Task: estimate the r2SCAN+rVV10 shifted to the HSE06 gap result for C7H8CuN4S2 (P-1).
Answer: principal refractive index at 589 nm (31° from a) 1.81, index of refraction at 60° to the b-axis for a wavelength of 589 nm 2.27 and refractive index at 589 nm at 34° to the c axis 2.65

Q: What does r2SCAN+rVV10 give for TlNbOBr4 (C2)?
A: The F_vib(50 K) is 28 meV per atom, the F_vib(100 K) is 20 meV per atom, the F_vib(200 K) is -8 meV per atom, the F_vib(298 K) is -47 meV per atom, the F_vib(600 K) is -208 meV per atom and the F_vib(1000 K) is -480 meV per atom.

Task: estimate the r²SCAN result for HfMg6O8 (Fm-3m).
Answer: calculated band gap 5.3 eV

Task: estimate the r²SCAN result for zirconium silicon sulfide (P4/nmm).
Answer: ε2 at 3 eV excluding the intraband (Drude) term 12 and ε2 at 5 eV excluding the intraband (Drude) term 12

Q: What does r²SCAN give for the (100) surface of BaBi2O5 (Cmcm) (ending in BaBi2O5 over BaBi2O5)?
A: The direction-averaged surface stress (tensile positive) is 0.9 N/m.

Task: estimate the r2SCAN+rVV10 result for Bi5Pt2Sr4 (P2/m).
Answer: Sr 4d projected DOS at the Fermi level (states/eV per Sr atom) 0.22, Pt 5d projected DOS at the Fermi level (states/eV per Pt atom) 0.31, Bi 6s projected DOS at the Fermi level (states/eV per Bi atom) 0.028 and Bi 6p projected DOS at the Fermi level (states/eV per Bi atom) 0.47

Task: estimate the GW (G0W0 from r2SCAN) result for indium orthoniobate (P2/c).
Answer: calculated band gap 5.1 eV

Q: What does r²SCAN give for CoIrTe6 (R-3)?
A: The ε2 at 3 eV excluding the intraband (Drude) term is 20 and the ε2 at 5 eV excluding the intraband (Drude) term is 4.8.

Task: estimate the r²SCAN result for KBe2B2O4(BO3) (Pmn21).
Answer: electron effective mass m* 0.66 m_0

Task: estimate the r²SCAN result for Cd6PbO8 (Fm-3m).
Answer: E_form -1.2 eV/atom

Task: estimate the PBEsol result for ordered BaSe0.75Te0.25 (I4/mmm).
Answer: static k value 15

Task: estimate the r2SCAN+rVV10 with HSE06 band edges result for Pnma TcP3(100) on P2/c ScTaO4(010).
Answer: ΔEv (TcP3 relative to ScTaO4) 2.76 eV and ΔEc (TcP3 relative to ScTaO4) -2.08 eV

Task: estimate the r²SCAN result for CuHfY (I4/mmm).
Answer: unscreened plasma energy of the conduction electrons 1.69 eV, minimum Drude plasma frequency over polarization directions 1.60 eV, lowest bulk plasmon energy 13.40 eV, solar absorptance of an opaque sample 46 %, light transmittance τv of a 10 nm layer 26 % and spectral extent of optical hyperbolicity 0.00 eV

Q: What does r²SCAN give for SnMgTm (I4/mmm)?
A: The Tm 5d projected DOS at the Fermi level (states/eV per Tm atom) is 0.54, the Sn 5s projected DOS at the Fermi level (states/eV per Sn atom) is 0.009 and the Sn 5p projected DOS at the Fermi level (states/eV per Sn atom) is 0.21.

Task: estimate the r2SCANh result for BiNiO3 (P-1).
Answer: r²SCANh bandgap Eg 1.36 eV and difference between the direct and fundamental band gaps (r2SCANh) 0.27 eV
Measurements on it find a band gap of 1.1 eV (triclinic distorted perovskite, powder, soft X-ray emission and absorption).

Task: estimate the PBEsol result for a neutral Sb vacancy (next to 4 Al) in GaAl4P2Sb3 (Imm2) (30-atom cell, from the pure elements).
Answer: defect formation enthalpy ΔHf 3.1 eV

Q: What does r²SCAN give for ordered Ba0.5Sr0.5RhN (P-4m2)?
A: The ωp is 4.92 eV, the Fermi-surface rms average of vF is 7.13 ×10⁵ m/s, the ρ0 × λ is 14.9 ×10⁻¹⁶ Ω m², the min. plasma freq. is 1.41 eV, the max. plasma freq. is 5.94 eV and the ρλ along the most favorable axis is 10.3 ×10⁻¹⁶ Ω m².

Task: estimate the r²SCAN result for Au2AgF8 (P21/c).
Answer: ∂Eg/∂p -20.6 meV/GPa, calculated bandgap volume deformation potential αV 0.46 eV, calculated direct band gap deformation potential ∂Eg,dir/∂ln V 0.38 eV, slope of ln(magnetic moment) vs. ln(volume) 0.12 and B 22.4 GPa

Q: What does r2SCAN+rVV10 give for P-4m2 InGaSb2(100) [zincblende (110)] on Pnma GeSe(100)?
A: The ideal work of separation (W_sep) is 0.33 J/m2, the minimum interfacial distance is 3.04 angstrom and the interfacial dipole is -0.20 eV.

Task: estimate the r²SCAN result for Bi2PdFeZr2 (I-42d) (temp. 600 K).
Answer: lattice thermal conductivity (κl) along [100] 3.2 W/m·K, lattice thermal conductivity along [010] 3.2 W/m·K and lattice thermal conductivity κl in the c direction 3.2 W/m·K

Q: What does r²SCAN give for Sn3GaZn4Ba2 (P-4m2)?
A: The volume-normalized absorption cross section of a small nanosphere in water (400–700 nm) is 12 μm²/μm³ and the volume-normalized absorption cross section of a small nanosphere in water (700–1350 nm) is 6.7 μm²/μm³.

Task: estimate the r²SCAN result for Zr3PdC (Cmcm).
Answer: ωp 2.71 eV, Fermi-surface rms average of vF 3.19 ×10⁵ m/s, ρ0 × λ 22.9 ×10⁻¹⁶ Ω m², min. plasma freq. 2.19 eV, max. plasma freq. 3.28 eV and ρλ along the most favorable axis 16.2 ×10⁻¹⁶ Ω m²

Task: estimate the r²SCAN result for ordered Mg0.75Hg0.25Se0.5Te0.5 (R3m).
Answer: lowest ω_opt(Γ) (< 0 if imaginary) 21.72 cm⁻¹

Task: estimate the r²SCAN result for InPd3Sr2Ge4 (P-4m2).
Answer: average volume of strontium atoms by Bader partitioning 18.5 Å3, average volume of palladium atoms by Bader partitioning 22.1 Å3, average volume of indium atoms by Bader partitioning 21.1 Å3 and average volume of germanium atoms by Bader partitioning 20.6 Å3